Simulation summary

[r2SCAN+rVV10] C15H13Cl2NOS (P-1, #2): atomic volume = 10.4 Å^3/atom
[r2SCAN] PtInF7 (P21/c): atomic volume = 12.7 Å^3/atom
[SOGGA11] Ag1 Cl6 Ir1 K2 (P-3m1, #164): atomic volume = 33.7 Å^3/atom
[r2SCAN+U] Cr1 F6 Rb1 Sr1 (Imma, #74): atomic volume = 16.5 Å^3/atom
[LDA] Ag1 Bi1 O1 Se1 (P4/nmm, #129): atomic volume = 18.3 Å^3/atom
[r2SCAN] Pd3 Rh1 Sn4 Sr2 (P-4m2, #115): atomic volume = 22.9 Å^3/atom
[r2SCAN+rVV10] Mg3 Se2 Te1 (Cc, #9): atomic volume = 28.3 Å^3/atom
[r2SCAN+rVV10] CH8BeF4LiNO (P21/c, #14): atomic volume = 8.2 Å^3/atom; vs lab value: volume = 8.79 Å³/atom (293 K, diffraction)
[r2SCAN] Al2 Au2 Rh1 (I4/mmm, #139): atomic volume = 15.1 Å^3/atom
[HSE06] La2Al2Pb3Ge (P3m1), -0.8% uniaxial strain along [11-20]: atomic volume = 28.3 Å^3/atom
[PBEsol] Mn3CoB2 (Fmm2): atomic volume = 8.5 Å^3/atom
[LDA] Cd2 S4 Si1 (I-42m, #121): atomic volume = 22.9 Å^3/atom
[r2SCAN] Fe6 H1 Si6 (P21, #4): atomic volume = 10.2 Å^3/atom
[r2SCAN] Na3 O8 Pd1 Rh3 (R-3m, #166): atomic volume = 11.5 Å^3/atom
[MACE-MPA-0 (machine-learned potential)] In3AlSb2As2 (R3m), +2.4% biaxial strain in the (0001) plane: atomic volume = 32.1 Å^3/atom
[HSE06] Pb16HgZr15O48 (P1): atomic volume = 14.6 Å^3/atom
[SevenNet-l3i5 (machine-learned potential)] Al5 Ga2 P4 Sb3 (R3m, #160), (11-20) plane strained biaxially by +1.5%: atomic volume = 24.9 Å^3/atom
[HSE06] B4 Ga3 P7 (I-4m2, #119), (100) plane strained biaxially by -3%: atomic volume = 14.3 Å^3/atom
[r2SCAN] SrEu(CN2)Br2 (Cm): atomic volume = 22.7 Å^3/atom
[r2SCAN] LuAu2 (P6/mmm), +2.4% uniaxial strain along [0001]: atomic volume = 20.9 Å^3/atom
[r2SCAN] Ti2GaC MAX phase: atomic volume = 13.6 Å^3/atom
[r2SCAN] Cu4 Mg11 Zn9 (Cmmm, #65): atomic volume = 16.6 Å^3/atom
[HSE06] Th3ZrC4 (R-3m): atomic volume = 17.6 Å^3/atom
[r2SCAN+rVV10] Au1 Br6 In1 Rb2 (P1, #1): atomic volume = 33.0 Å^3/atom